[experimental] CsCl (β, NaCl type, Fm-3m, Z = 4): cell volume = 334.3 Å³, or 41.78 Å³ per atom
[experimental] LuPo (NaCl type, Fm-3m, 8 atoms per cell, 298 K): cell volume = 233.6 Å³, or 29.20 Å³ per atom
[experimental] Nd(SiRh)2 (I4/mmm, 10 atoms per cell): cell volume = 167.4 Å³, or 16.74 Å³ per atom
[experimental] Zr3V3O (Fd-3m, 112 atoms per cell, hydrogen-free compound): cell volume = 1803 Å³, or 16.09 Å³ per atom
[experimental] YbFe4Al8 (CeMn4Al8 type, I4/mmm, 26 atoms per cell): cell volume = 379.3 Å³, or 14.59 Å³ per atom
[experimental] Mg3Tb (BiF3 type, Fm-3m, 16 atoms per cell, Mg-rich composition, about 22 at.% Tb): cell volume = 389 Å³, or 24.31 Å³ per atom
[experimental] TbCo2Si2 (ThCr2Si2 type, I4/mmm, Z = 2, powder): cell volume = 148.2 Å³, or 14.82 Å³ per atom
[experimental] UGa5Rh (HoGa5Co type, P4/mmm, 7 atoms per cell): cell volume = 125.7 Å³, or 17.95 Å³ per atom